DFT-r2SCAN run on PtAl with Ni on 2 of 12 Pt sites and Bi on 2 of 12 Al sites (remark: it fails the test of stability) finished: (V_compound − V_elements)/V_elements = -8.40 %, formation enthalpy ΔHf = -0.760 eV/atom, energy with respect to the most stable combination of other phases = 0.18 eV/atom
DFT-r2SCAN run on BaFeAgP (space group P4/nmm) finished: energy above the convex hull = 103 meV per atom, E_coh per atom = 3.80 eV/atom, D(EF) = 0.36 per eV per atom, bare electronic specific heat coefficient γ = 3.36 mJ/(mol K²), ρ = 6.09 g cm⁻³
DFT-r2SCAN run on Mg₂InSn₂ (space group Cmmm) finished: energy above the convex hull = 121 meV per atom, E_coh per atom = 2.50 eV/atom, D(EF) = 0.39 per eV per atom, bare electronic specific heat coefficient γ = 4.60 mJ/(mol K²), ρ = 5.19 g cm⁻³, spin-orbit-corrected formation energy per atom = -0.036 eV/atom
r2SCAN+U run on Rb₃Mo₁₀O₃₀ (space group C2/m) finished: energy above the convex hull = 3 meV per atom, D(EF) = 0.013 per eV per atom, bare electronic specific heat coefficient γ = 1.3 mJ/(mol K²), ρ = 4.43 g cm⁻³
DFT-r2SCAN run on La₅In (space group P6̄2m) finished: energy above the convex hull = 54 meV per atom, E_coh per atom = 3.88 eV/atom, D(EF) = 1.50 per eV per atom, bare electronic specific heat coefficient γ = 21.12 mJ/(mol K²), ρ = 6.60 g cm⁻³
DFT-r2SCAN run on Al₅C₃N (space group P6₃mc) finished: V(300 K) = 11.41 Å3/atom, crystal density (300 K) = 2.99 g cm⁻³, static-lattice bulk modulus = 176 GPa, bulk modulus B at 0 K = 171 GPa, bulk modulus B at 300 K = 170 GPa, Cp(300 K) = 148.5 J/(mol K) [measured: volume = 11.22 Å³/atom (diffraction), density = 3.039 g/cm³ (X-ray density, X-ray diffraction)]
r2SCAN+U run on α-NiMoO₄ finished: CV at 50 K = 13.2 J/(mol K), CV at 100 K = 45.0 J/(mol K), CV at 200 K = 88.8 J/(mol K), CV at 298 K = 111.0 J/(mol K), CV at 600 K = 136.2 J/(mol K), CV at 1000 K = 144.6 J/(mol K)
DFT-r2SCAN run on Ir₃Ga₅ (space group P4̄n2) finished: energy above the convex hull = 0.0 meV per atom, E_coh per atom = 4.96 eV/atom, D(EF) = 0.07 per eV per atom, bare electronic specific heat coefficient γ = 1.28 mJ/(mol K²), ρ = 12.74 g cm⁻³, spin-orbit-corrected formation energy per atom = -0.493 eV/atom
DFT-r2SCAN run on Ca₂Au₇ (space group Cmcm) finished: energy above the convex hull = 0.0 meV per atom, E_coh per atom = 3.70 eV/atom, D(EF) = 0.30 per eV per atom, bare electronic specific heat coefficient γ = 6.39 mJ/(mol K²), ρ = 13.38 g cm⁻³, spin-orbit-corrected formation energy per atom = -0.575 eV/atom
DFT-r2SCAN run on NbFeGa (space group Imma) finished: energy above the convex hull = 22 meV per atom, E_coh per atom = 4.93 eV/atom, D(EF) = 0.54 per eV per atom, bare electronic specific heat coefficient γ = 3.84 mJ/(mol K²), ρ = 8.39 g cm⁻³
r2SCAN+rVV10 run on CsTl₂NpCl₈ (space group P1̄) finished: energy above the convex hull = 123 meV per atom, E_coh per atom = 3.46 eV/atom, D(EF) = 0.25 per eV per atom, bare electronic specific heat coefficient γ = 7.2 mJ/(mol K²), ρ = 4.65 g cm⁻³, spin-orbit-corrected formation energy per atom = -1.691 eV/atom
DFT-r2SCAN run on FeCoPd₄ (space group C2/m) finished: energy above the convex hull = 32 meV per atom, E_coh per atom = 4.39 eV/atom, D(EF) = 0.49 per eV per atom, bare electronic specific heat coefficient γ = 6.84 mJ/(mol K²), ρ = 10.69 g cm⁻³